First-principles data

1. (10-11) HfN surface [P63/mmc]: DFT-r2SCAN surface energy γ 2.14 J m-2
2. RuO2(101) [P42/mnm] contact to FeAs2(010) [Pnnm]: r2SCAN+rVV10 with HSE06 band edges (remark: this method failed a lab check: a barrier's change between two metals on one substrate) n-type Schottky barrier height 0.35 eV, p-type Schottky barrier height 0.97 eV
3. (101) As2SeS2 surface [P21/c], top layer a half-occupied layer of As2S2, then AsSeS, from the bulk band edges: DFT-HSE06 surface ionization potential (IP) 5.88 eV
4. Cu12(NO4)(PO4)3 [P3m1]: r2SCANh computed energy gap 0.90 eV
5. FeRhO4 [Imm2]: DFT-PBEsol theoretical density 6.534 g/cm^3, average nearest-neighbor distance ⟨d_NN⟩ 1.861 Å, unit-cell parameter a 6.189 Å, b-axis lattice constant 6.189 Å, c 5.911 Å, mean distance d_avg of the 6 nearest atoms from the Rh site 1.938 Å
6. Ni3Ge on α-Ga2O3(0001): DFT-r2SCAN areal energy density of the interface 1.43 J m-2
7. CdPdCl4 [P21/c]: r2SCAN+rVV10 4d-projected electron count per Cd site in the occupied bands 10, band center ε_4d − E_VBM of occupied Cd states -8.10 eV, 4d-projected electron count per Pd site in the occupied bands 8.8, band center ε_4d − E_VBM of occupied Pd states -2.06 eV, 3p-projected electron count per Cl site in the occupied bands 5.5, band center ε_3p − E_VBM of occupied Cl states -3.30 eV
8. Pnma SrRuO3(100) on Pm-3m FeCo(110): r2SCAN+rVV10 work per unit area to separate the interface into two free surfaces 2.57 J m-2, minimum distance across the interface d_min 1.92 Å, work function of SrRuO3 minus that of FeCo -0.12 eV
9. Ni2Pd6B [Fm-3m], double counting: fixed, bands: pbesol, kelvin: 600: PBEsol+DMFT at 600 K with a fixed double counting, paramagnetic gap in the paramagnetic DMFT spectral function 0.0 eV, largest long-lived local moment of the paramagnet along a single axis from dynamical mean-field theory 0.80 μB, maximum DMFT instantaneous local moment √⟨m_z²⟩ 1.08 μB
10. BaCaMgIn [F-43m]: DFT-r2SCAN E_form -0.31 eV atom⁻¹
11. GdFe4B [P6/mmm]: DFT-r2SCAN (remark: One compound that might be among its lowest competing phases, Gd2Fe7B7 (from the Materials Project, space group Pccn, with 128 atoms in its primitive cell), went uncalculated, so the energy above the hull may be too low) energy above the hull (EAH) 0.0 meV per atom
12. molybdenite (MoS2) [P63/mmc], N_i center: r2SCAN+rVV10 with HSE06 band edges number of unpaired spins in charge state 0 1, number of unpaired spins in charge state -1 0.00
13. chalcopyrite In0.5Ga0.5P, P_Ga center: r2SCAN with HSE06 band edges PL FWHM (300 K, hole capture, initial charge +1) 0.31 eV
14. polar orthorhombic HfO2 [Pca21], O_i–F_O: PBE0 (remark: the host may rearrange around F_O–O_i(-3)) binding energy E_b (F_O⁻ + O_i²⁻ → (F_O-O_i)³⁻, energy cost of separating the pair) 1.16 eV
15. UV2 [Fd-3m]: SevenNet-0 (machine-learned potential) cell volume per atom 16.6 Å^3/atom
16. Ta6Mo5Fe [Immm]: DFT-r2SCAN 5d-projected local density of states at the Fermi level per eV per tantalum atom 0.32, 4d-projected local density of states at the Fermi level per eV per molybdenum atom 0.57, 3d-projected local density of states at the Fermi level per eV per iron atom 0.83
17. Pb2TaRuO6 [R-3]: DFT-r2SCAN unit-cell parameter a 5.678 Å, c 13.76 Å
18. MnAu3Zn4 [I4/mmm]: DFT-r2SCAN plasma energy ħω_p 7.18 eV, rms band velocity at the Fermi level 11.8 ×10⁵ m/s, interconnect figure of merit ρλ 11.8 ×10⁻¹⁶ Ω m², lowest plasma frequency ω_p 6.44 eV, largest intraband plasma frequency 7.52 eV, product of resistivity and electron mean free path along the most favourable axis 10.6 ×10⁻¹⁶ Ω m²
19. NiNbO3 [P-1]: r2SCAN+U rigidity modulus 82 GPa, elastic modulus 216 GPa
20. Sr5Ti2N6 [C2/c], S on N's site, site 8f at 0.21 0.1 0.43: r2SCAN with HSE06 band edges (remark: further charges may be stable) ZPL (h⁺ capture at q = 0) 1.68 eV, reorganisation energy λ for hole capture by a centre of charge 0 0.49 eV, mean phonon energy ħω for hole capture at q = 0 65 meV, lower-bound estimate of the Huang–Rhys parameter S for hole trapping in charge state 0 7.4, classical barrier ΔE_b for non-radiative hole capture in the 0 charge state 0.74 eV, vertical emission energy for radiative hole capture by the 0 state 1.20 eV
21. Ag5GaAl6 [C2/m]: DFT-r2SCAN Bader volume averaged over Ag sites 20.5 Å^3, Bader volume averaged over Ga sites 19.3 Å^3, Bader volume averaged over Al sites 12.8 Å^3
22. LaNi4B [P6/mmm]: DFT-r2SCAN E_form -0.38 eV atom⁻¹
23. Hf3NbSn2C2 [P3m1]: DFT-r2SCAN Bader volume averaged over Hf sites 13.6 Å^3, Bader volume averaged over Nb sites 14.4 Å^3, Bader volume averaged over Sn sites 26.4 Å^3, Bader volume averaged over C sites 13.5 Å^3
24. BaRh2Si2 [I4/mmm]: DFT-r2SCAN C11 182 GPa, C12 81.3 GPa, C13 45.5 GPa, C33 73.4 GPa, C44 49.1 GPa, C66 92.6 GPa